Simulation summary

Crystal & Symmetry & Case & Method & Remark & Result & experiment \\
\hline
monoclinic Zn(HSO$_{4}$)$_{2}$ (zinc hydrogen sulfate) & No. 14 & - & DFT-HSE06 & - & calculated minimum direct band gap 7.12 eV & - \\
orthorhombic SrCdMn$_{2}$O$_{6}$ & No. 20 & - & r²SCAN+U & - & mass per unit volume 5.92 g/cm^3; energy above the convex hull of competing phases 55 meV per atom & - \\
Ba2C6As & P-3m1 & compare: mixture & BEEF-vdW against the same mixture & - & BEEF-vdW energy relative to the mixture of competing phases 3 meV per atom & - \\
rock-salt lanthanum monosulfide & - & - & DFT-PBEsol & - & electron-phonon resistivity at 300 K 14 uOhm cm & resistivity = 25 μΩ cm (cubic) \\
tetragonal Y$_{2}$Co$_{3}$P$_{4}$ & No. 115 & - & DFT-r2SCAN & the magnetic order is undecided & largest atom-resolved magnetic moment 0.76 μ_B; net magnetization 0.06 T; abs(P(E$_{F}$)) 6 % & - \\
tetragonal AlIn$_{2}$P$_{2}$As & No. 119 & - & PET-OMAD-S (machine-learned potential) & without LO-TO splitting & highest optical phonon frequency at Γ 393 cm^-1 & - \\
VNiSn & F-43m & - & DFT-r2SCAN & - & largest atom-resolved magnetic moment 1.80 μ_B; net magnetization 0.00 T; abs(P(E$_{F}$)) 0.0 %; min(E$_{non}$-FM) − E$_{FM}$ -92.4 meV per magnetic atom & - \\
NaMg4AlP4 & C2/m & - & an independent-particle absorption spectrum (r²SCAN, shifted to HSE06's gap) & - & electronic contribution to the relative permittivity at the independent-particle level 7.36; long-wavelength birefringence in the independent-particle approximation 0.049; index of refraction n(λ → ∞) at the independent-particle level 2.71; polarization anisotropy of the absorption onset 0.07 eV; calculated absorption onset relative to the band gap 1.02 eV & - \\
TiOF2 & P4/mmm & - & optB86b-vdW & - & total magnetic moment per atom 0.0 μB per atom & - \\
trigonal ordered Cd$_{0.5}$Zn$_{0.5}$Se & No. 156 & at the lattice parameters of CdZnS$_{2}$ & DFT-r2SCAN & - & calculated energy gap 1.4 eV & unstrained Cd0.5Zn0.5Se (alloy, F-43m): band gap = 2.1 eV (experimental value quoted from Adachi's 2009 compilation) \\
rhombohedral Cu$_{3}$HfTe$_{3}$I & No. 160 & - & r²SCAN+rVV10 & - & volume 27 A^3/atom & - \\
LaNi2P2 & I4/mmm & - & r²SCAN+rVV10 & - & calculated energy gap 0.0 eV & band gap = 0 eV (metallic, no gap) \\
monoclinic Lu$_{2}$Mn$_{3}$RuSi$_{4}$ & No. 12 & - & DFT-r2SCAN & - & total magnetic moment per atom 0.0 μB per atom & - \\
orthorhombic Li$_{2}$CoCl$_{4}$ & No. 65 & - & r²SCAN+U & - & volume 19 A^3/atom & - \\
cubic Ag$_{3}$Al & No. 225 & - & DFT-PBE & - & mean density of states in a window of roughly ±0.2 eV centred on E$_{F}$ 0.276 states/eV per atom; average Fermi velocity 13.03 10⁵ m/s & - \\
Cs5MnO4 & P-1 & - & DFT-r2SCAN & - & mass per unit volume 4.94 g/cm^3; E$_{coh}$ 3.24 eV/atom & - \\